DFT results

Calculations on K2PtP2 in Cmcm, no. 63 with r2SCAN yield a magnetic moment per atom of 0.0 μB per atom.
Calculations on the (110) surface of zinc-blende GaP in F-43m (5.8 Å film) with PBEsol yield an E_vac − E_CBM of 5.1 eV. Measurements on it find a surface electron affinity of 3.45 eV (single crystal, (110) face, cleaved surface, approximate preliminary value, photoemission).
With TPSS, we obtain for Ba2MgWSe6 in Fm-3m, no. 225 a calculated E_gap of 0.0 eV.
With r2SCAN linear response, Monte Carlo, we obtain for KAgFe2Te4 in P2, no. 3 an AFM transition temperature T_N from linear-response J_ij of 392 K.
With r2SCAN+U, we obtain for Cs3Mo2F9 in R3m, no. 160 a density ρ of 4.51 g cm⁻³.
With PW91, we obtain for a substitutional Si impurity at the P site in SD-Li2PNO2 (1 out of 6) a total magnetic moment per cell of 1 μB and a maximum local spin moment of 0.224 μB.
With r2SCAN, we obtain for TiMnGe in Pnma a mean atomic volume of 15 Å³/atom.
Calculations on MoW2 in I4/mmm, no. 139 (at the lattice parameters of NbW2) with r2SCAN (remark: without LO-TO splitting) yield an ω_max(Γ) of 240 cm^-1.
Calculations on inverse perovskite Sc3InC with WC yield an average DOS within approximately ±0.2 eV of the Fermi level of 0.151 states/eV per atom.
Calculations on a neutral O vacancy defect (site 9 of 9) in La5YO9 in Cm, no. 8 (30-atom supercell) with revPBE yield a calculated largest gap near E_F of 2.962 eV and a calculated energy separation between the highest filled and lowest empty states of 0.641 eV.
With LDA, we obtain for CaGa2P2 in P63/mmc (at 1 GPa) a calculated E_gap of 0.0 eV.
With HSE06+D3, we obtain for PbSnI4 in C2/m, no. 12 a magnetic moment per atom of 0.0 μB per atom.
With r2SCAN, we obtain for PbHfO3 (lead hafnium oxide) in R3c, no. 161 a highest piezoelectric coupling k² for thickness-longitudinal vibration of 34.4 %, a maximum longitudinal piezoelectric coefficient d_33 of 46.3 pC/N, a largest e_33 over all crystal orientations of 6.53 C/m2, a largest transverse piezoelectric stress coefficient e31,f of a film clamped in plane of 2.74 C/m2, a maximum longitudinal piezoelectric voltage coefficient of 56.5 mV m/N and a max. harvester FoM e31,f²/ε of 14.2 GPa.
With r2SCAN+rVV10, we obtain for Mn4Br7Cl3 in Cm, no. 8 a formation energy of -1.2 eV per atom.
With r2SCAN, we obtain for 4H-SiC, doped with 10^20.7 cm⁻³ Al, grown at 1600 °C with anion share 0.7 a log₁₀(p/cm⁻³) of 20.70 and a supersaturation of the dopant of 0.578 eV.
Calculations on a neutral N vacancy defect (site 2 of 4) in Sc2InN3 in P-3m1, no. 164 (36-atom supercell, referenced to the pure elements) with optB88-vdW (remark: doubtful: it includes the strain energy of another functional's geometry) yield an E_f of 1.6 eV.
With PBEsol, we obtain for Al3BN2P2 in P-4m2, no. 115 a stiffness matrix element C33 of 211.9 GPa, a stiffness matrix element C44 of 121.6 GPa, an isotropic Poisson ratio (VRH) of 0.246, an empirical Vickers hardness estimate of 14.02 GPa, a longitudinal sound velocity v_l (polycrystalline) of 9.688 km s⁻¹ and a polycrystalline transverse sound velocity of 5.623 km s⁻¹.
Calculations on a substitutional Ge impurity at the Sb site in PbSb2O6 (lead metaantimonate) in P-31m, no. 162 with r2SCAN, against HSE06's band edges yield a donor level below the CBM of 3.34 eV, an acceptor ionization energy of the dopant of 0.24 eV and a deepest defect energy level (above the VBM or below the CBM, whichever is closer) of 0.24 eV.
With PBE, we obtain for PtGaAl in F-43m, no. 216 a magnetic moment per atom of 0.0 μB per atom.
With LDA, we obtain for BN (boron nitride) in P-6m2, no. 187 a total energy per atom referenced to the wurtzite (B4) structure of 44.75 meV atom⁻¹.
Calculations on Mg2TiO4 in Imma with HSE06 yield a calculated E_gap of 5.2 eV.
Calculations on InB7P5As3 in Cm, no. 8 with PBE yield a density ρ of 4.197 g cm⁻³, an average nearest-neighbor distance of 2.018 Å, an a-axis length of 22.59 Å, a length of lattice vector b of 3.370 Å, a lattice parameter c of 5.952 Å and a conventional unit-cell parameter β of 95.34 °.
With mBJ, we obtain for CdCS3 in R-3c, no. 167 an electron band mass of 0.67 m₀.
With PBE, we obtain for SrSO4 in I41/amd a mean atomic volume of 15 Å³/atom. Measurements on SrSO4 (Pnma) find a volume of 12.79 Å³/atom (diffraction).
With r2SCAN+U, we obtain for K4MgCr2F11 in P42/mmc, no. 131 a density ρ of 3.07 g cm⁻³.
With r2SCAN, we obtain for KThPt2Sb2 in P-3m1 a phonon-limited resistivity along the most conductive direction at 300 K of 30.60 μΩ·cm, a ρ_max/ρ_min over crystal directions of 83.59, a Ziman resistivity ρ_e-ph at T = 77 K (r²SCAN) of 9.69 μΩ·cm, a temperature coefficient of resistivity (TCR) due to electron-phonon scattering at 300 K, calculated with r2SCAN of 0.344 % per K, a Drude mean free time of electrons at 300 K from the r2SCAN functional of 10.5 fs and a ħω_p (r²SCAN) of 3.20 eV.
Calculations on a 2D sheet of tetragonal tin(II) oxide (1-layer-thick film) with PBE+D3(BJ) yield a cleavage energy of 0.6 J m-2.
Calculations on RbIrS2 in R-3m, no. 166 with HSE06 yield a calculated E_gap of 2.3 eV.
Calculations on Hf7O8N4 in P-1, no. 2 with HSE06 yield a calculated E_gap of 3.9 eV.
Calculations on LiBeP in P4/nmm, no. 129 with r2SCAN yield a mean atomic volume of 13 Å³/atom. In experiments on it, the volume is 13.15 Å³/atom (diffraction).
Calculations on YGaN2 in P-4m2, no. 115 with PBE yield a lowest Γ-point phonon frequency excluding acoustic modes (imaginary reported as negative) of 160.7 cm^-1.
Calculations on cubic perovskite TlNiF3 with r2SCAN yield a magnetic moment per atom of 0.0 μB per atom. As measured, TlNiF3 (6H, P63/mmc) has a saturation moment per atom of 0.084 μB (77 K).